Computed values

Formula  Symmetry  System  Theory  Atomic volume [Å^3/atom]  lab value
SrGaB2S6  R-3, rhombohedral  -  DFT-HSE06  21.5  -
Mg2GaSbO6  R3  -  DFT-r2SCAN  10.5  -
MgNbNiIr  F-43m  -  DFT-r2SCAN  14.9  -
SnNb2O6  C2/c  -  B3LYP  13.5  volume = 12.87 Å³/atom (diffraction)
CsYHgSe3  Cmcm, orthorhombic  -  PBE0  32.1  volume = 30.65 Å³/atom (153 K, diffraction)
TiTa2W8  C2/m  -  DFT-r2SCAN  16.2  -
La4Ag2GaAl  R-3m, rhombohedral  -  DFT-r2SCAN  27.9  -
HfMn6Co6  Immm  -  DFT-r2SCAN  13.2  -
MgCaO2  R-3m  -2.4% biaxial strain in the (0001) plane  DFT-r2SCAN  11.1  -
RbLiGa2S4  I-4, tetragonal  +3% biaxial strain in the (100) plane  PET-OMAD-S (machine-learned potential)  24.1  -
ordered Hf0.5Zr0.5Ni  Amm2, orthorhombic  -  DFT-r2SCAN  16.3  -
MgZn2O3  Imm2, orthorhombic  -  DFT-HSE06  11.9  -
TlSe-type thallium monosulfide  -  -  DFT-r2SCAN  26.7  volume = 25.76 Å³/atom (diffraction)
LaPt2Ga2  I4/mmm, tetragonal  -  DFT-r2SCAN  19.8  -
Ir4P4Te3S  R3, rhombohedral  -  BLYP  19.3  -
HfZrCSe  P-6m2  -  PET-OMAD-S (machine-learned potential)  15.7  -
MgSc3Ni2  P4/mmm, tetragonal  -  DFT-r2SCAN  18.3  -
ordered Ta0.5Nb0.5V2  F-43m, cubic  -  DFT-HSE06  14.8  -
BaAs2S4  Cc, monoclinic  -  HSEsol  26.4  -
TaMn4Ga  F-43m  -  DFT-r2SCAN  13.3  -
CeSi  Pnma  -  DFT-PBEsol  22.3  volume = 24.42 Å³/atom (diffraction)
BaRuCl6  C2/c, monoclinic  -  r²SCAN+rVV10  26.5  -
Ta2NbW5  Amm2, orthorhombic  -  DFT-r2SCAN  16.5  -
Pb4Mg2Se5Te  P-3m1, trigonal  +1.2% biaxial strain in the (11-20) plane  DFT-PBEsol  27.0  -